| compound | symmetry | case | theory | remark | result | measured |
|---|---|---|---|---|---|---|
| CsCoCl4 | I41/a | - | r²SCANh | - | band gap calculated with the r2SCANh hybrid functional 1.86 eV; ΔE_g (smallest vertical gap minus band gap, r²SCANh) 0.03 eV | - |
| Hf2NbWO8 | P1 | - | MS2 | doubtful: it includes the strain energy of another functional's geometry | mixing energy relative to HfWO4 and HfNbO4 in the Pc structure 1.608 meV atom⁻¹ | - |
| rhombohedral PbZrO3 | R3m | - | LDA | - | heat of formation -2.76 eV/atom | - |
| K2Pt3Te4 | Fmmm | - | r²SCAN+rVV10 | - | magnetic moment per atom 0.00 Bohr magnetons per atom | - |
| AgCu(110) surface | P4/nmm | 5.9 Å film | PBEsol | doubtful: the k-mesh, or the interpolation on it, may be too coarse | WF 4.65 eV | - |
| B3 BeSe | - | at 5 GPa | GW (G0W0@PBE) | - | calculated E_g 3.68 eV | BeSe (adamantine, F-43m) at ambient pressure: band gap = 4.3 eV (300 K) |
| TaOF3 | I-4 | - | r²SCAN+rVV10 | - | theoretical density 6.50 g/cm³; energy above the convex hull of competing phases 50 meV atom⁻¹; cohesion energy 6.16 eV/atom | - |
| AlSb | F-43m | -3% uniaxial strain along [110] | PBEsol | - | longitudinal acoustic velocity (polycrystalline average) 4.733 km/s; transverse elastic wave velocity in the polycrystal 2.602 km/s; Debye temperature (elastic) 282.0 K | unstrained AlSb (F-43m): longitudinal speed of sound = 4.91 km/s, transverse speed of sound = 2.84 km/s; unstrained AlSb (zincblende, F-43m): Debye temperature = 292 K (300 K) |
| SmCd2 | Fd-3m | - | PBE | - | theoretical density 8.27 g/cm³; energy above the convex hull of competing phases 50 meV atom⁻¹; total DOS at the Fermi energy 0.87 per eV per atom | - |
| Mg3Ti2O5 | R-3m | - | r2SCAN | - | theoretical density 4.43 g/cm³; energy above the convex hull of competing phases 45 meV atom⁻¹; cohesion energy 5.73 eV/atom | - |
| Ga3As2Sb | I-4m2 | - | r2SCAN | - | bulk modulus K 65 GPa | - |
| Ba2ScRuO6 | Fm-3m | - | r2SCAN | - | O2 release energy 5.37 eV per molecule; mass of O2 liberated in step 1 per unit mass of starting material 7.7 % | - |
| NaHfS2 | R-3m | - | r2SCAN | - | theoretical density 5.69 g/cm³; energy above the convex hull of competing phases 37 meV atom⁻¹; total DOS at the Fermi energy 0.32 per eV per atom | - |
| KAu3S2 | P-3m1 | - | HSE06 | - | calculated E_g 2.76 eV | - |
| LaYFe4B4 | P4/mmm | - | r2SCAN | - | magnetic moment per atom 0.00 Bohr magnetons per atom | - |
| TbPO4 | I41/amd | - | r2SCAN | - | heat of formation -3.31 eV/atom | formation enthalpy = -1969 kJ/mol, or -3.401 eV/atom (powder, 298.15 K, oxide-melt solution calorimetry) |
| In3GaTe2Se2 | Cm | two-dimensional structure, 2 layers | SevenNet-l3i5+D3(BJ) (machine-learned potential) | - | energy of cleavage 0.26 J/m² | - |
| NaInSe2 | R-3m | - | PBEsol | - | m_h* (harmonic average over directions) 0.581 m0; G_VRH 25.14 GPa; Hill-averaged Young's modulus 62.88 GPa; stiffness matrix element C11 88.32 GPa; stiffness matrix element C12 29.76 GPa | - |
| NaSnP | P63mc | - | r2SCAN | - | static k value 14.2 | - |
| SrReO3 | Imma | - | BEEF-vdW | - | V/N 12.9 Å³/atom | - |
| TiRuAgGa | I-4m2 | - | PBEsol | - | bulk modulus K 177 GPa | - |
| alpha-Sn | Fd-3m | - | AM05 | - | V/N 35.2 Å³/atom | volume = 34.19 Å³/atom (diffraction) |
| Pb3Ta4O13 | R3m | - | r²SCAN+rVV10 | - | theoretical density 8.80 g/cm³; energy above the convex hull of competing phases 13 meV atom⁻¹; cohesion energy 6.65 eV/atom | - |
| YbNiO3 | P21/c | - | r²SCAN+U | - | magnetic moment per atom 0.00 Bohr magnetons per atom | - |
| Ag2In3 | P-3m1 | on the lattice of Pd2In3 | PBEsol | - | average DOS within approximately ±0.2 eV of the Fermi level 0.363 states/eV per atom; ħω_p (directional average) 7.532 eV; bare in-plane plasma frequency ω_p,ab 7.593 eV; bare c-axis plasma frequency ω_p,c 7.409 eV; orientation-averaged ρλ product 9.925 10⁻¹⁶ Ω m²; resistivity–mean free path product in the basal plane 9.969 10⁻¹⁶ Ω m² | - |
| NaLi3N | P3m1 | - | r²SCAN+rVV10, for the best-conducting or the mean polarisation | - | interband onset energy (interband ε₂ = 1, best-conducting or average polarisation) 1.40 eV; lowest plasmon resonance energy (max-conductivity or avg. polarization) 1.55 eV | - |
| Ni2TiO4 | Cmmm | - | r2SCAN | - | V/N 10.3 Å³/atom | - |
| La2SnSbTe2 | P-4m2 | - | r2SCAN | - | theoretical density 6.76 g/cm³; cohesion energy 4.41 eV/atom; total DOS at the Fermi energy 0.49 per eV per atom | - |
| BiThN2I | Cmcm | - | r²SCAN+rVV10 | - | heat of formation -1.02 eV/atom | - |
| Li2ZnAl2O5 | Cc | - | PBEsol | - | heat of formation -2.48 eV/atom | - |
| gamma''-NbNi3 | I4/mmm | - | r2SCAN | - | magnetic moment per atom 0.00 Bohr magnetons per atom | - |
| NaH2F3 | Cmcm | - | PBE | - | theoretical density 1.86 g/cm³; energy above the convex hull of competing phases 25 meV atom⁻¹ | - |